DFT results

TlS (space group Fm-3m, No. 225) by DFT (r2SCAN) → density 8.07 g/cm³, energy above competing phases 59 meV/atom, cohesive energy 2.80 eV/atom, states at Fermi level 0.58 per eV per atom; vs experiment: TlS (tetragonal, I4/mcm): density 7.62 g/cm³
Y2Zr3Ga4 (space group P21/c) by DFT (r2SCAN) → site moments (Y) 0.08 μB
CaAg2Se2 (space group P-3m1, No. 164), (11-20) surface plane, 4.3-Å-thick slab by DFT (r2SCAN) → surface energy 0.5 J/m2
α-CaAlF5 (space group C2/c), electrons by HSE06+SOC → highest power factor over relaxation time (300 K) 3.2 ×10¹⁰ W/(m K² s), highest power factor over relaxation time (600 K) 8.9 ×10¹⁰ W/(m K² s), highest power factor over relaxation time (900 K) 16 ×10¹⁰ W/(m K² s)
AgTcO4Br (space group C2/m, No. 12) by DFT (r2SCAN) → energy above hull 38 meV/atom, cohesive energy 4.13 eV/atom, density 4.39 g/cm³
Bi2Se2Te (space group R3m, No. 160), (0001) plane strained biaxially by +2% by HSE06+D3 → volume 31 Å³/atom; vs experiment: unstrained Bi2Se2Te (R-3m): volume 29.43 Å³/atom (diffraction)
Cs10O3Br4 (space group I4/mmm, No. 139) by r2SCAN+rVV10 → mean electron mass 0.43 m_e
Gd2ZrO5 (space group Cmcm), (110) surface, ending in 2 O over O by DFT (r2SCAN) → calculated gap at face 4.07 eV
IrS2 (space group Pnma, No. 62) by r2SCAN+SOC (remark: The undoped crystal's own electrons and holes change the coefficient by 10 μV/K or more up to 10¹⁸ per cm³ at 600 K and up to 10²⁰ at 900 K, and the second set's often at heavier doping and lower temperature too. Those values hang on the gap, and on giving electrons and holes the same relaxation time. r2SCAN usually makes a gap too narrow. HSE06 gives these bands a gap of 1.11 eV) → undoped conductivity over relaxation time (300 K) 2.5e-05 ×10¹⁸ per Ω m s, undoped conductivity over relaxation time (600 K) 0.026 ×10¹⁸ per Ω m s, undoped conductivity over relaxation time (900 K) 0.32 ×10¹⁸ per Ω m s
Sr2SnPtO6 (space group Fm-3m, No. 225) by DFT (r2SCAN) → median energy of the optical transitions 6.753 eV
SrSnF6 (space group R-3m, No. 166) by hybrid DFT (HSE06) → calculated band gap 7.3 eV
CaPdO3 (space group P63mc, No. 186) by evGW0@r2SCAN → calculated band gap 3.8 eV